rock-salt CaTe (space group Fm3̄m) / revPBE+D3 / bulk modulus 42 GPa; vs experiment: bulk modulus = 42 GPa (powder)
AgNi(SO4)2 (space group P-1), (010) surface, ending in O (out of SO) over S (out of SO) and O, from the bulk band edges / DFT-r2SCAN / surface electron affinity 8.48 eV
Ba₈As₅F (space group I4̄) / r2SCAN with spin–orbit coupling (remark: The undoped crystal's own electrons and holes change the coefficient by 10 μV/K or more up to 10¹⁸ per cm³ at 900 K, and the second set's often at heavier doping and lower temperature too. Those values hang on the gap, and on giving electrons and holes the same relaxation time. r2SCAN usually makes a gap too narrow. HSE06 gives these bands a gap of 1.40 eV) / undoped conductivity over relaxation time (a, 600 K) 6.2e-05 ×10¹⁸ per Ω m s / undoped conductivity over relaxation time (a, 900 K) 0.0043 ×10¹⁸ per Ω m s / undoped conductivity over relaxation time (c, 600 K) 0.00013 ×10¹⁸ per Ω m s / undoped conductivity over relaxation time (c, 900 K) 0.0091 ×10¹⁸ per Ω m s
ScMg2Ag2 (space group Cmmm) / DFT-r2SCAN / states at the Fermi level per eV per atom of its element (Sc 3d) 0.90 / states at the Fermi level per eV per atom of its element (Ag 4d) 0.044
NaInS₂ (space group R3̄m) / DFT-r2SCAN / elastic constant (C11) 114 GPa / elastic constant (C12) 38.8 GPa / elastic constant (C13) 25.7 GPa / elastic constant (C33) 79.4 GPa / elastic constant (C44) 28.8 GPa / elastic constant (C14) 3.0 GPa
Ti₄Ir₂N (space group Fd3̄m) / DFT-r2SCAN / magnetic moment 0.03 μB per atom
HgCd₃Se₄ (space group Pmn2₁) / r2SCAN+rVV10 / gap slope with pressure 37.8 meV/GPa / calculated gap slope with log volume -2.03 eV / calculated least direct gap slope with log volume -2.03 eV / hydrostatic bulk modulus 53.7 GPa
In2AlN3 (space group P-3m1), (10-10) surface, 8.2 Å film / DFT-HSE06 / calculated band gap 0.00 eV
P21/m Pt6Si5(001) on F-43m BeS(111)B / r2SCAN+rVV10 (remark: this method failed a lab check: work of separation) / work of separation 1.62 J/m²
ReNiSn (space group P4̄3m), at 20 GPa / DFT (LDA) / density of states within about 0.4 eV of the Fermi level 0.904 states/eV per atom / largest spin moment on one atom 0.000 μB
SrAg₂Ga (space group P6₃/mmc) / DFT-r2SCAN / nearest neighbours (Ag–Ga) 2.70 Å / nearest neighbours (Sr–Ag) 3.24 Å
Ba₂RhPt (space group Amm2) / DFT-r2SCAN / states at the Fermi level 0.50 per eV per atom
WMoS₄ (space group P6̄m2) / rev-vdW-DF2 / lowest optical phonon at the zone centre (negative if imaginary) 28.76 cm⁻¹
Sc₂SnC (space group R3̄m) / DFT-PBEsol / elastic constant C13 43.24 GPa / elastic constant C33 193.4 GPa / elastic constant C44 53.21 GPa / Drude plasma energy (mean over directions) 4.686 eV / resistivity times mean free path, ρλ (mean over directions) 16.44 10⁻¹⁶ Ω m² / resistivity times mean free path, ρλ (in the basal plane) 12.47 10⁻¹⁶ Ω m²
Na₂BrI, two-dimensional (2D) nanosheet / PBEsol+D3(BJ)+U (remark: doubtful) / electron affinity 2.10 eV
Y₂Ni₂Ir₅ (space group R3̄m) / DFT-r2SCAN / resistivity times mean free path along worst axis 22.0 ×10⁻¹⁶ Ω m²
MoₓIr₁₋ₓO₂ (x = 0.75) (space group P4₂/mnm), random substitutional alloy / r2SCAN+U / mixing energy 9.2 meV/atom / interaction parameter 0.148 eV per shared site / net spin moment 0.42 μB/atom / density 7.44 g/cm³ / volume above Vegard's law 0.0 %
AgBi₈Cu₇O₈Se₂S₆ (space group Pmm2) / Meep, on r2SCAN+rVV10 with the gap of HSE06 (remark: a lower bound) / wire-grid extinction ratio at 248 nm 66.1 dB
AgIr7 (space group P4/mmm), -1.5% biaxial strain in the (110) plane / GFN1-xTB (tight binding) (remark: without LO-TO splitting) / highest zone-center phonon 176 cm⁻¹
Ca₂Zn₅Ge (space group P2₁/m) / DFT-r2SCAN / phonon-limited resistivity at 300 K 36.7 μΩ cm
melt-quenched amorphous germanium-selenium (35 at.% Ge and 65 at.% Se) / r2SCAN+rVV10 (remark: a learned potential made the glass) / density 4.230 g/cm³ / Young's modulus 16.107 GPa / mean coordination 2.690 / mean bond length 2.385 Å / formation energy -0.199 eV/atom
Ba₂Ca₂BiSbSe (space group I4mm) / r2SCAN+rVV10 / calculated least direct gap with spin-orbit coupling 0.40 eV
P63/mmc C(0001) on R-3m Bi2Te3(0001) / r2SCAN+rVV10 / shortest distance across 3.61 Å
InCrTe₃ (space group P2₁/m) / r2SCAN+rVV10 / formation energy -0.37 eV per atom
NdOI (space group P4/nmm) / LDA+U / largest spin moment on one atom 0.956 μB
cubic perovskite NaTaO₃ / evGW0@r2SCAN / calculated smallest direct gap 4.959 eV; vs experiment: NaTaO3 (perovskite, Pnma): band gap = 4.0 eV (powder, solid-state synthesis at 850 °C)
NiNb₂O₆ (space group P1) / r2SCAN+U / Curie temperature 17 K / mean field temperature 34 K / Curie Weiss temperature -27 K / magnon bandwidth 11 meV
C₉H₁₇NO₄ (space group P2₁) / r2SCAN+rVV10 / elastic constant (C46) -0.2 GPa
amorphous P0.6Zr0.4O2.3 on 4H-SiC / r2SCAN with hybrid band edges (remark: a learned potential made the glass; this method failed a lab check: barrier for electrons) / electron barrier 2.052 eV
Rh6Sn5B2 (space group P-62m) / r2SCAN with spin–orbit coupling (remark: The undoped crystal's own electrons and holes change the coefficient by 10 μV/K or more up to 10²¹ per cm³ at 300 K, up to 10²¹ at 600 K and up to 10²¹ at 900 K, and the second set's often at heavier doping and lower temperature too. Those values hang on the overlap, and on giving electrons and holes the same relaxation time. r2SCAN can close a real gap. HSE06 gives these bands no gap) / undoped Seebeck coefficient (a, 300 K) -3 μV/K / undoped Seebeck coefficient (a, 600 K) -7 μV/K / undoped Seebeck coefficient (a, 900 K) -12 μV/K / undoped Seebeck coefficient (c, 300 K) 13 μV/K / undoped Seebeck coefficient (c, 600 K) 19 μV/K / undoped Seebeck coefficient (c, 900 K) 22 μV/K
CsK₂Au₃P₂ (space group R3̄m) / DFT-HSE06 / calculated band gap 1.66 eV
RbAcAu₂Sb₂ (space group P3̄m1) / r2SCAN+rVV10 / absorption of a small sphere in water (400 to 700 nm) 12 μm²/μm³ / absorption of a small sphere in water (700 to 1350 nm) 3.1 μm²/μm³